Simulation summary

Crystal & Symmetry & System & Method & Result \\
\hline
InTiRu₂ & P4/mmm & - & r2SCAN & interband contribution to ε2 at 3 eV 23; interband contribution to ε2 at 5 eV 11 \\
CdAg₁₂Ca₅Te₁₂ & P1̄ & - & HSEsol & bandgap calculated with spin–orbit coupling (SOC) 0.65 eV; density ρ 6.59 g/cm^3; formation energy with respect to competing phases 16 meV per atom \\
rock-salt thallium chloride & Fm3̄m & - & r2SCAN+rVV10 and r2SCAN & dimensionless Fröhlich coupling strength for electrons 2.63; electron polaron binding energy 57 meV; polaronic electron mass 0.58 m₀; hole Fröhlich coupling constant 2.99; E_bind of the hole polaron 65 meV; hole polaron effective mass 0.82 m₀ \\
cubic TlBr(100) on a monoclinic Al₂O₃(100) substrate & - & - & r2SCAN+rVV10 with HSE06 band edges & barrier height for holes going from TlBr to Al₂O₃ 3.07 eV; barrier height for electrons going from Al₂O₃ to TlBr -1.71 eV \\
InBa₂Si & Amm2 & - & r2SCAN & average Bader volume of Ba 33.3 Å^3; average Bader volume of In 43.2 Å^3; average Bader volume of Si 37.9 Å^3 \\
K2NiF4-type AgCs₂F₄ & I4/mmm & - & r2SCAN & formation enthalpy -2.30 eV per atom \\
InCuBr₄ & I4̄ & - & PBEsol & bulk modulus 7 GPa \\
Ga₂Zn₂MgLa & P3̄m1 & - & r2SCAN & bare conduction-electron plasma energy Ep 4.46 eV; minimum Drude plasma frequency over polarization directions 4.38 eV; lowest plasmon energy ħω_pl 13.15 eV; fraction of incident sunlight absorbed by an opaque specimen 41 %; visible light transmittance of a 10 nm film 17 %; bandwidth of hyperbolic dispersion 0.00 eV \\
Zr36Au16C18PS & Pm & - & r2SCAN & magnetization M 0.00 Bohr magnetons per atom \\
Ca₂SeF₂ & P3̄m1 & - & HSE06 & formation enthalpy -3.27 eV per atom \\
Gd₆C₃Cl₅ & C2/m & - & r2SCAN & stiffness coefficient c44 31.2 GPa; stiffness coefficient c55 16.7 GPa; stiffness coefficient c66 41.9 GPa; stiffness coefficient c15 0.1 GPa; stiffness coefficient c25 -5.7 GPa; stiffness coefficient c35 -8.1 GPa \\
Ga₅In₂Sb₇ & I4̄m2 & - & PBEsol & softest optical mode frequency at q = 0 (negative if unstable) 30.87 cm-1; average lattice thermal conductivity at 300 K 10.46 W/m·K; κL (⊥ c, 300 K) 12.09 W/m·K; direction-averaged lattice contribution to the thermal conductivity at 300 K with every element isotopically pure 10.56 W/m·K \\
C₁₄H₁₃NO₃S & P1̄ & - & r2SCAN+rVV10 & me* (DOS) 6.4 m₀; Nc at 300 K 4e+20 cm⁻³; splitting between the lowest and second-lowest conduction bands 0.38 eV; effective hole mass 25 m₀; hole DOS effective mass 11 m₀; NV (300 K) 9.8e+20 cm⁻³ \\
(103̄) IrFeCa₂O₆ surface & P2₁/c & - & r2SCAN & E_surf 1.40 J m-2 \\
perovskite calcium stannate & - & free carriers (electrons) & HSE06 + spin-orbit coupling & thermopower S with 1e+18 carriers/cm³ at 900 K -516 μV K⁻¹; thermopower S with 1e+19 carriers/cm³ at 900 K -320 μV K⁻¹; thermopower S with 1e+20 carriers/cm³ at 900 K -141 μV K⁻¹ \\
UNa₂O₃ & C2/m & - & r2SCAN+U & 6d orbital population per U atom (occupied states) 1.5; band center ε_6d − E_VBM of occupied U states -4.89 eV; 5f orbital population per U atom (occupied states) 2.8; band center ε_5f − E_VBM of occupied U states -1.26 eV; 2p orbital population per O atom (occupied states) 4.9; band center ε_2p − E_VBM of occupied O states -4.09 eV \\
ZnBeTe2 & Pca21 & - & r2SCAN & modulus of rigidity 33 GPa; modulus of elasticity 81 GPa \\
GaNiNd & Pnma & - & r2SCAN & reflectance trough wavelength 420 nm; R_min at the reflectivity dip 47 % \\
Zn₆VO₁₆P₃ & P1 & - & a hybrid's calculation of manganese's light (HSE06 ΔSCF on r2SCAN+U's structure, scaled to measurement) & Eem(Mn²⁺) 2.256 eV \\
Sc₂Y₂CSb₂ & I4/mmm & - & r2SCAN & interband contribution to ε2 at 3 eV 12; interband contribution to ε2 at 5 eV 11 \\
Pt₇ScCa₂As₃ & I4̄m2 & - & r2SCAN & formation enthalpy -1.00 eV per atom \\
HoRh2Ge2 & I4/mmm & - & r2SCAN & temperature coefficient of resistivity at 300 K 0.36 % per K; ρ(77 K) 4.8 uOhm cm; lowest 8 nm nanowire resistivity among the three axes at 300 K 27 uOhm cm; current-weighted MFP at 300 K 6.6 nm; Drude momentum relaxation time at 300 K 10 fs; electronic thermal conductivity LσT at 300 K (Wiedemann–Franz) 26 W/m·K \\
BeZnHg₃Se₅ & P1 & - & G0W0 from r2SCAN (with r2SCAN's spin-orbit coupling added) & computed minimum direct band gap (G0W0+SOC) 1.08 eV; computed difference between the direct and fundamental band gaps (G0W0+SOC) 0.00 eV \\
IrCaRbH₆ & F4̄3m & - & r2SCAN & 4p orbital population per Rb atom (occupied states) 6.0; band center ε_4p − E_VBM of occupied Rb states -8.84 eV; 5d orbital population per Ir atom (occupied states) 8.2; band center ε_5d − E_VBM of occupied Ir states -1.06 eV; 1s orbital population per H atom (occupied states) 1.3; band center ε_1s − E_VBM of occupied H states -2.16 eV \\